Simulation summary

Task: estimate the PBE segregation energy in McLean's isotherm result for Ag with 0.6% Sc, 42 nm grains and Σ5(310) boundaries.
Answer: solute concentration in the grain interior 0.291 at%

Task: estimate the PBEsol+DMFT at 600 K, paramagnetic result for Y2Mn6O9 (space group P-31m) (double counting: following, kelvin: 600).
Answer: PM-phase electronic gap within DMFT 3.7 eV, largest PM-state long-lived site magnetic moment along one axis calculated with DMFT 4.8 Bohr magnetons and largest instantaneous local magnetic moment along one axis from DMFT 4.86 Bohr magnetons

Q: What does PET-OMAD-S (machine-learned potential) give for trigonal calcium zinc arsenide (CaZn$_2$As$_2$) (space group P-3m1)?
A: The V/N is 20 A^3/atom.
Measurements on CaZn2As2 (P-3m1) find a volume of 21.03 Å³/atom (diffraction).

Q: What does PBEsol give for tetragonal COSc$_2$ (space group P4/mmm)?
A: The bulk resistivity at room temperature is 15 micro-ohm cm.

Q: What does r2SCAN give for 2H-AuAlO2 (space group P63/mmc)?
A: The volumetric mass density is 9.56 g/cm^3, the E$_{compound}$ − E$_{competing}$ phases is 12 meV/atom and the cohesive energy is 5.24 eV per atom.

Q: What does PBEsol give for trigonal CNVW (space group P3m1)?
A: The V/N is 9 A^3/atom.

Task: estimate the r2SCAN result for Ge in Si(001) (Δμ_Cl = −0.07 eV).
Answer: surface formation energy 0.448 J/m2, chemical potential at which the surface clears -0.996 eV and distance in μ from phase coexistence 0.93 eV

Task: estimate the r2SCAN result for triclinic C$_4$N$_3$Rb (space group P-1).
Answer: net magnetic moment μ 0.0 μB per atom

Task: estimate the VASP (PBEsol with hybrid band edges) result for GaAs:Be (N_Be = 10^19.15 cm⁻³, T$_{growth}$ = 1000 °C, anion share = 0.3).
Answer: log10 of the hole concentration in cm⁻³ 19.15, common logarithm of the compensating charge per cubic centimetre 15.42, log₁₀ solid solubility (cm⁻³) 20.08 and supersaturation (μ − μ$_{sat}$) -0.471 eV

Q: What does B3LYP give for tetragonal cesium aluminum hydride (Cs$_2$AlH$_5$) (space group P4/mmm)?
A: The ΔE$_f$ is -0.3 eV per atom.

Task: estimate the r2SCAN result for trigonal Al$_2$CNTi$_4$ (space group P-3m1).
Answer: V/N 13 A^3/atom

Task: estimate the r2SCAN+U result for triclinic copper nickel fluoride (CuNiF$_5$) (space group P-1).
Answer: volumetric mass density 3.80 g/cm^3 and total density of states (TDOS) at E$_F$ 0.20 per eV per atom

Task: estimate the HSE06@PBE result for GaAlN2 (space group Pmn21) (+2.4% uniaxial strain along [100], other dimensions held).
Answer: calculated smallest direct gap 3.894 eV

Task: estimate the PBE result for Rh2O3 (space group R-3c) (no spin).
Answer: V/N 11 A^3/atom

Task: estimate the r2SCAN result for V2O5 (space group Cc).
Answer: ΔE$_f$ -2.4 eV per atom
As measured, V2O5 (Pmmn) has a formation enthalpy of -1551.3 kJ/mol (298 K).

Task: estimate the PBEsol result for orthorhombic barium lanthanum niobium oxide (Ba$_2$LaNbO$_6$) (space group Pmm2).
Answer: ΔE$_f$ -3.0 eV per atom

Task: estimate the r2SCAN+U result for monoclinic actinium nickel technetium oxide (Ac$_2$NiTcO$_6$) (space group P2$_1$/c).
Answer: volumetric mass density 9.10 g/cm^3 and E$_{compound}$ − E$_{competing}$ phases -29 meV/atom

Q: What does PBE give for tetragonal Tm-Au compound TmAu$_3$ (space group I4/mmm)?
A: The bulk modulus K is 110 GPa.

Q: What does PBE give for face-centered cubic Al (at a pressure of 6 GPa)?
A: The V/N is 15 A^3/atom.
Measurements on Al (Fm-3m) at ambient pressure find a volume of 16.41 Å³/atom (diffraction).

Task: estimate the HSE06 result for tetragonal strontium gallium tantalum oxide (Sr$_2$GaTaO$_6$) (space group I4/m).
Answer: calculated smallest direct gap 5.69 eV and calculated E$_{gap}$ with SO coupling 5.59 eV

Q: What does r2SCAN+rVV10 give for T′-La2CuO4 (space group I4/mmm)?
A: The ΔE$_f$ is -2.9 eV per atom.

Task: estimate the r2SCAN result for TaMoN2 (space group P-6m2).
Answer: lowest Γ-point phonon frequency excluding acoustic modes (imaginary reported as negative) 156.3 cm-1

Task: estimate the PET-MAD, anharmonic (SCPH), on a structure that the potential relaxed and DFT didn't result for orthorhombic CaILaO$_2$ (space group Cmcm) (temperature: 300).
Answer: lowest static phonon frequency in the supercell at 300 K (SCPH, machine-learned potential) 14 cm-1, lowest cell-doubling ω$_{static}$ (SCPH, 300 K, MLIP) 22 cm-1, static ω(Γ) of the lowest optical mode, if IR-active, at T = 300 K (SCPH, MLIP) 43 cm-1, σ^A(300 K) from SCPH using an ML potential 0.22, MLIP-based SCPH lattice vibrational free energy at 300 K -8.9 meV/atom and temperature above which the structure is dynamically stable by SCPH with a machine-learning interatomic potential 0.0 K

Q: What does r2SCAN give for hexagonal molybdenum nickel phosphide (MoNi$_2$P$_3$) (space group P-6m2)?
A: The net magnetic moment μ is 0.0 μB per atom.

Task: estimate the HSE06@PBE result for the (10-10) surface of wurtzite GaAs (space group P63mc) (13.8 Å film).
Answer: surface electron affinity χ 3.7 eV
In the lab, GaAs (zincblende, F-43m) shows a surface electron affinity of 4.1 eV (300 K).

Q: What does r2SCAN+rVV10 with independent particles and HSE06's gap give for monoclinic O$_2$S$_3$Sb$_2$Sr$_2$ (space group C2/m)?
A: The independent-particle electronic dielectric constant is 8.31, the polarization-dependent absorption edge shift is 1.24 eV, the photovoltaic efficiency limit for an absorber thickness of 500 nm is 24.3 % and the α(589 nm) is 5.09 per μm.

Task: estimate the vdW-DF-cx result for Li2BaSnS4 (space group I-42m).
Answer: V/N 23 A^3/atom

Task: estimate the PBEsol result for wurtzite ZnS (space group P63mc) (+1.6% biaxial strain in the (0001) plane, other dimensions held).
Answer: E(ε) − E(0) 4.739 meV/atom and average in-plane stress (σ$_{xx}$ + σ$_{yy}$)/2 (tensile > 0) 2.797 GPa

Q: What does PBEsol give for tetragonal Rh-Cu-Ti compound RhCuTi$_2$ (space group P4/mmm)?
A: The calculated VBM–CBM gap is 0.0 eV.

Task: estimate the PET-OMat-S+D3(BJ) (machine-learned potential) result for trigonal calcium magnesium arsenide (CaMg$_2$As$_2$) (space group P-3m1).
Answer: mean phonon thermal conductivity κ$_{ph}$ at a temperature of 300 K 6.873 W/(m K), κ$_L$ (⊥ c, 300 K) 7.101 W/(m K), c-axis κ$_{lat}$ at 300 K 6.416 W/(m K) and isotropic average of the lattice thermal conductivity tensor at 300 K in the absence of isotopic disorder 6.953 W/(m K)

Q: What does PBE give for orthorhombic AlBaLiO$_4$Sr (space group Cmc2$_1$)?
A: The calculated smallest direct gap is 3.46 eV.

Task: estimate the HSE06 result for tetragonal sodium aluminum selenide (NaAlSe$_2$) (space group I-42d).
Answer: calculated VBM–CBM gap 3.7 eV